Calculated properties

Q: What does r²SCAN give for BaPd$_{2}$As$_{2}$ in I4/mmm?
A: The energy above hull is 0.0 meV/atom, the cohesive energy is 4.05 eV/atom, the states at Fermi level is 0.40 per eV per atom, the unenhanced Sommerfeld coefficient is 4.65 mJ/(mol K²) and the density is 7.82 g/cm³.
Experimentally, BaPd2As2 (P4/mmm) has a Sommerfeld coefficient of 4.79 mJ/(mol K²) (from 0.45 to 5 K, from the heat capacity, on a single crystal).

Q: What does r²SCAN give for Sr$_{3}$Pt$_{3}$Zn$_{8}$ in Immm?
A: The energy above hull is 78 meV/atom, the cohesive energy is 2.93 eV/atom, the states at Fermi level is 0.41 per eV per atom, the unenhanced Sommerfeld coefficient is 13.6 mJ/(mol K²), the density is 7.90 g/cm³ and the formation energy with spin-orbit coupling is -0.473 eV/atom.

Q: What does PBEsol give for chalcopyrite BeSiAs2 in I-42d?
A: The mean linear thermal expansion coefficient at 300 K is 4.683 10⁻⁶/K, the mean Grüneisen parameter at 300 K is 0.641, the heat capacity at constant pressure at 300 K is 81.84 J/(mol K) and the entropy at 298.15 K is 92.96 J/(mol K).

Task: estimate the r²SCAN result for Ba2GaAl2 in C2/m.
Answer: energy above hull 80 meV/atom, cohesive energy 3.14 eV/atom, states at Fermi level 0.60 per eV per atom, unenhanced Sommerfeld coefficient 7.05 mJ/(mol K²) and density 4.05 g/cm³

Q: What does r²SCAN give for Cr4Ge2CN in P-3m1?
A: The energy above hull is 45 meV/atom, the cohesive energy is 4.46 eV/atom, the states at Fermi level is 0.35 per eV per atom, the unenhanced Sommerfeld coefficient is 6.56 mJ/(mol K²) and the density is 6.68 g/cm³.

Task: estimate the r²SCAN result for ilmenite-type lithium tantalate (LiTaO3) in R$\bar{3}$.
Answer: isochoric heat capacity (50 K) 13.5 J/(mol K), isochoric heat capacity (100 K) 38.0 J/(mol K), isochoric heat capacity (200 K) 74.5 J/(mol K), isochoric heat capacity (298 K) 94.5 J/(mol K), isochoric heat capacity (600 K) 115.0 J/(mol K) and isochoric heat capacity (1000 K) 121.0 J/(mol K)
In experiments on LiTaO3 (R3c), the heat capacity is 102 J/(mol K) (single crystal).

Q: What does PBEsol+DMFT give for Pt$_{4}$NiCo$_{5}$ in Cmmm?
A: The electronic heat capacity coefficient γ is 250.8 mJ/(mol K²).

Task: estimate the r2SCAN+rVV10 result for Bi$_{3}$SeS$_{3}$ in P2$_{1}$/m.
Answer: energy above hull 123 meV/atom, cohesive energy 3.10 eV/atom, states at Fermi level 0.27 per eV per atom, unenhanced Sommerfeld coefficient 4.41 mJ/(mol K²), density 6.76 g/cm³ and formation energy with spin-orbit coupling -0.228 eV/atom

Task: estimate the r2SCAN with the coupling to phonons result for Sc3CoC4 in Immm (spin-orbit: if heavy).
Answer: Sommerfeld coefficient γ in r2SCAN, with any correction for spin-orbit coupling 9.03 mJ/(mol K²)
Experiment gives it a Sommerfeld coefficient of 5.704 mJ/(mol K²) (specific heat).

Task: estimate the r2SCAN+rVV10 result for Sc$_{6}$GaTe$_{5}$ in C2/m.
Answer: energy above hull 20 meV/atom, cohesive energy 4.65 eV/atom, states at Fermi level 0.55 per eV per atom, unenhanced Sommerfeld coefficient 15.6 mJ/(mol K²), density 5.49 g/cm³ and formation energy with spin-orbit coupling -1.240 eV/atom

Task: estimate the r²SCAN result for Co$_{4}$Ni$_{3}$Pd in C2/m.
Answer: energy above hull 68 meV/atom, cohesive energy 4.58 eV/atom, states at Fermi level 0.94 per eV per atom, unenhanced Sommerfeld coefficient 17.60 mJ/(mol K²) and density 9.54 g/cm³

Task: estimate the r²SCAN result for Zr4FeGa in P4/mcc.
Answer: energy above hull 58 meV/atom, cohesive energy 5.30 eV/atom, states at Fermi level 0.81 per eV per atom, unenhanced Sommerfeld coefficient 11.46 mJ/(mol K²) and density 6.87 g/cm³

Task: estimate the r²SCAN result for Sc$_{4}$Ru$_{3}$Sn in R$\bar{3}$m.
Answer: energy above hull 7 meV/atom, cohesive energy 5.42 eV/atom, states at Fermi level 0.44 per eV per atom, unenhanced Sommerfeld coefficient 8.40 mJ/(mol K²), density 7.09 g/cm³ and formation energy with spin-orbit coupling -0.634 eV/atom

Q: What does r²SCAN give for Sc$_{4}$GePSe$_{2}$ in P2/m?
A: The energy above hull is 0.0 meV/atom, the cohesive energy is 5.20 eV/atom, the states at Fermi level is 0.25 per eV per atom, the unenhanced Sommerfeld coefficient is 4.80 mJ/(mol K²) and the density is 4.53 g/cm³.

Task: estimate the r²SCAN result for NiRh$_{3}$In$_{4}$ in I4/mmm.
Answer: energy above hull 50 meV/atom, cohesive energy 4.22 eV/atom, states at Fermi level 0.53 per eV per atom, unenhanced Sommerfeld coefficient 10.00 mJ/(mol K²) and density 10.6 g/cm³

Task: estimate the r²SCAN result for Na$_{2}$CaLuF$_{8}$ in I$\bar{4}$m2.
Answer: energy above hull 53 meV/atom, cohesive energy 4.78 eV/atom, states at Fermi level 0.54 per eV per atom, unenhanced Sommerfeld coefficient 15.4 mJ/(mol K²) and density 4.44 g/cm³